Simulation summary

| Formula | Symmetry | System | Theory | Remark | Result | experimental value |
|---|---|---|---|---|---|---|
| BiGeLa<sub>2</sub> | Cmcm | - | r2SCAN+rVV10 | - | mean atomic volume 32 Å³/atom | - |
| Al<sub>6</sub>Ga<sub>2</sub>Sr | P4/mmm | - | r²SCAN | - | elastic tensor component C<sub>11</sub> 111 GPa; elastic tensor component C<sub>12</sub> 55.9 GPa; elastic tensor component C<sub>13</sub> 38.3 GPa; elastic tensor component C<sub>33</sub> 145 GPa; elastic tensor component C<sub>44</sub> 29.0 GPa; elastic tensor component C<sub>66</sub> 31.4 GPa | - |
| Fm-3m Al(110) on Imma Ca3GeO(121) | - | - | r2SCAN+rVV10 with HSE06 band edges | this method failed a lab check: a barrier's change between two metals on one substrate | barrier height Φ<sub>Bn</sub> 0.837 eV; barrier height Φ<sub>Bp</sub> -0.228 eV | - |
| CNi | P-3m1 | - | r2SCAN+rVV10 | - | mean atomic volume 10 Å³/atom | - |
| Zr4CuO2 | Cmcm | - | r²SCAN | - | elastic tensor component C<sub>44</sub> 80.9 GPa; elastic tensor component C<sub>55</sub> 94.5 GPa; elastic tensor component C<sub>66</sub> 106 GPa | - |
| C<sub>3</sub>Ge<sub>3</sub>Sc<sub>2</sub>V<sub>4</sub> | C2/c | - | r²SCAN | - | plasma energy 2.36 eV; Fermi velocity v<sub>F</sub> (rms) 2.19 ×10⁵ m/s; product of electrical resistivity ρ and carrier mean free path λ 21.7 ×10⁻¹⁶ Ω m²; plasma frequency along the direction where it is lowest 1.54 eV; highest plasma frequency ω<sub>p</sub> in any direction 2.70 eV; ρλ product along the best axis 16.8 ×10⁻¹⁶ Ω m² | - |
| PS<sub>4</sub>V | C2/m | - | r2SCAN+rVV10 | - | E_above_hull 58 meV atom⁻¹; cohesive energy of the solid 4.08 eV/atom; density 3.18 g/cm^3 | - |
| monoclinic O<sub>2</sub>Zr | - | Ga<sub>Zr</sub>–F<sub>O</sub> pair | HSE06 | - | pairing energy (E<sub>F</sub> = E<sub>v</sub> + E<sub>g</sub>/2, positive means attraction) 0.56 eV; pairing energy (n-type limit, E<sub>F</sub> = E<sub>c</sub>, positive means attraction) 0.95 eV; pairing energy (neutral defects, positive means attraction) 4.84 eV | - |
| wittichenite-type Cu<sub>3</sub>S<sub>3</sub>Sb | - | electron carriers | HSE06 + spin-orbit coupling | - | maximum S²σ/τ at room temperature 14 ×10¹⁰ W/(m K² s); maximum S²σ/τ at 600 K 29 ×10¹⁰ W/(m K² s); maximum S²σ/τ at 900 K 39 ×10¹⁰ W/(m K² s) | - |
| MnCuGa | P63/mmc | - | r²SCAN | - | plasma energy 3.84 eV; Fermi velocity v<sub>F</sub> (rms) 5.32 ×10⁵ m/s; product of electrical resistivity ρ and carrier mean free path λ 18.8 ×10⁻¹⁶ Ω m²; plasma frequency along the direction where it is lowest 3.48 eV; highest plasma frequency ω<sub>p</sub> in any direction 4.48 eV; ρλ product along the best axis 14.1 ×10⁻¹⁶ Ω m² | - |
| ordered Mg<sub>0.5</sub>Hg<sub>0.5</sub>Se | I-42d | - | HSEsol | - | high-frequency dielectric constant ε<sub>∞</sub> 6.19; lowest optical phonon frequency ω<sub>opt</sub>(Γ) 32 cm-1; ω<sub>max</sub>(Γ) with LO–TO splitting 313 cm-1 | - |
| TiSnO4 | I41md | F on O's site, site 8b at 0 0.2 0.24 | r2SCAN with HSE06 band edges | further charges may be stable | ε(+/0) − E<sub>v</sub> 3.11 eV; E<sub>c</sub> − ε(+/0) 0.32 eV | - |
| Ge<sub>4</sub>Ni<sub>17</sub>Se<sub>4</sub> | P4mm | - | r2SCAN+rVV10 | - | saturation magnetisation μ_0M_s 0.005 T; Fermi-level spin polarization 2 % | - |
| Ni<sub>5</sub>Sn<sub>7</sub> | I4mm | - | r²SCAN | - | wavelength of the reflectance dip 440 nm; minimum reflectance of the dip 49 % | - |
| ZrMo5 | Cmmm | - | r2SCAN+rVV10 | - | calculated band gap 0.0 eV | - |
| AlCrMnTi | F-43m | - | r²SCAN | - | ⟨V<sub>Bader</sub>⟩(Ti) 10.6 Å³; ⟨V<sub>Bader</sub>⟩(Cr) 15.7 Å³; ⟨V<sub>Bader</sub>⟩(Mn) 17.5 Å³; ⟨V<sub>Bader</sub>⟩(Al) 11.5 Å³ | - |
| AuPd<sub>3</sub> | Pmmn | - | r²SCAN | - | total magnetic moment per atom 0.2 μ_B/atom | - |
| CdNb<sub>2</sub>O<sub>9</sub>Ra<sub>3</sub> | P-3m1 | - | r²SCAN | - | V<sub>zz</sub> at the Cd nucleus -1.88 ×10²¹ V/m²; cadmium electric field gradient (EFG) asymmetry parameter 0.00; V<sub>zz</sub> at the Nb nucleus 1.20 ×10²¹ V/m²; niobium electric field gradient (EFG) asymmetry parameter 0.00; magnitude of C<sub>Q</sub>(Nb) 9.28 MHz; position of the highest-frequency peak in the niobium NQR spectrum 1.55 MHz | - |
| AuBaO<sub>2</sub> | C2/m | evaluated at temperature T = 600 K | r²SCAN | - | κ<sub>L</sub> along a in a single 100 nm grain 2.3 W/(m K); lattice thermal conductivity κ<sub>L</sub> of an individual 100 nm crystallite along the b axis 1.1 W/(m K); κ<sub>L</sub> ∥ c (within one 100 nm grain) 1.1 W/(m K) | - |
| Sc3GaO | Pm-3m | - | r²SCAN | - | total magnetic moment per atom 0.0 μ_B/atom | - |
| HoO<sub>14</sub>Ti<sub>4</sub>Y<sub>3</sub> | C2/c | - | r²SCAN | 4f moments left out | total magnetic moment per atom 0.0 μ_B/atom | - |
| Ba3AlGe2 | Pnma | - | r²SCAN | - | NN Al–Ge separation 2.58 angstrom; NN Ba–Ge separation 3.31 angstrom | - |
| Ca<sub>2</sub>N<sub>2</sub>Sr | P-3m1 | - | r2SCAN shifted to the HSE06 gap | - | direct absorption edge (α = 1 μm⁻¹) 2.97 eV; calculated absorption threshold measured from the band-gap energy 0.36 eV; direct absorption edge (α = 10 μm⁻¹) 3.51 eV; α<sub>dir</sub>(589 nm) 0.00 per μm; ideal solar cell efficiency for a 0.5 μm thick absorber with direct absorption only 4.1 % | - |
| Sc4Bi2PSe | P2/m | - | r²SCAN | - | elastic tensor component C<sub>11</sub> 132 GPa; elastic tensor component C<sub>12</sub> 40.3 GPa; elastic tensor component C<sub>13</sub> 55.7 GPa; elastic tensor component C<sub>22</sub> 131 GPa; elastic tensor component C<sub>23</sub> 57.2 GPa; elastic tensor component C<sub>33</sub> 128 GPa | - |
| Ca2Ir3PtSi4 | P-4m2 | - | r²SCAN | - | unscreened Drude plasma energy 3.93 eV; lowest principal unscreened plasma frequency 2.42 eV; lowest volume plasmon energy E<sub>p</sub> 18.60 eV; plasmonic quality factor −ε<sub>1</sub>/ε<sub>2</sub> at 633 nm 0.63; solar absorptance α<sub>s</sub> (opaque) 38 %; visible transmittance T<sub>vis</sub> at a film thickness of 10 nm 36 % | - |
| RbNaHfF6 | P-31c | - | r²SCAN | - | 4p-projected electron count per Rb site in the occupied bands 6.0; Rb 4p-band center vs. VBM (occupied states) -5.87 eV; 5d-projected electron count per Hf site in the occupied bands 1.5; Hf 5d-band center vs. VBM (occupied states) -1.83 eV; 2p-projected electron count per F site in the occupied bands 5.6; F 2p-band center vs. VBM (occupied states) -0.84 eV | - |
| Y3Au2Al9 | Immm | - | r²SCAN | - | unscreened Drude plasma energy 3.27 eV; lowest principal unscreened plasma frequency 2.32 eV; lowest volume plasmon energy E<sub>p</sub> 14.75 eV; solar absorptance α<sub>s</sub> (opaque) 40 %; visible transmittance T<sub>vis</sub> at a film thickness of 10 nm 15 %; spectral width of the indefinite-permittivity range 0.00 eV | - |
| P6<sub>3</sub>/mmc MoTe<sub>2</sub>(0001) grown on Amm2 La<sub>4</sub>O<sub>4</sub>Se<sub>3</sub>(110) | - | - | r2SCAN+rVV10 with HSE06 band edges | - | valence band lineup (MoTe<sub>2</sub> measured from La<sub>4</sub>O<sub>4</sub>Se<sub>3</sub>) -0.19 eV; conduction band lineup (MoTe<sub>2</sub> measured from La<sub>4</sub>O<sub>4</sub>Se<sub>3</sub>) -1.21 eV | - |
| pyrochlore Lu2Ge2O7 | Fd-3m | at 600 K | r²SCAN | - | 50% quantile of the κ<sub>L</sub>-weighted phonon frequency distribution for a 100 nm grain size 94 cm-1; 90% quantile of the κ<sub>L</sub>-weighted phonon frequency distribution for a 100 nm grain size 416 cm-1 | - |
| Sr2YSbO6 | P21/c | holes | r2SCAN + spin-orbit coupling | The holes are so heavy that they may hop rather than move in bands, which the calculation assumes | Seebeck coefficient at 600 K and a carrier concentration of 1e+18 cm⁻³ 868 uV/K; Seebeck coefficient at 600 K and a carrier concentration of 1e+19 cm⁻³ 670 uV/K; Seebeck coefficient at 600 K and a carrier concentration of 1e+20 cm⁻³ 472 uV/K; Seebeck coefficient at 600 K and a carrier concentration of 1e+21 cm⁻³ 274 uV/K | - |
| AuBa<sub>2</sub>Sn<sub>2</sub> | C2/m | - | r²SCAN | - | 5p-projected electron count per Sn site in the occupied bands 3.6; E<sub>F</sub>-referenced center of mass of the occupied Sn 5p partial DOS -1.65 eV | - |
| ferroelectric NNaO<sub>2</sub> | - | - | r²SCAN | - | highest phonon frequency ω<sub>max</sub> 1385 cm-1; highest LO phonon frequency at Γ 1385 cm-1; average phonon frequency ⟨ω⟩ 417 cm-1; T<sub>D</sub> derived from the average phonon frequency 799 K; max. phononic bandgap width 543 cm-1; vibrational energy at 0 K 77.5 meV atom⁻¹ | Debye temperature 302 K (single crystal, calorimetric, specific heat below about 4 K) |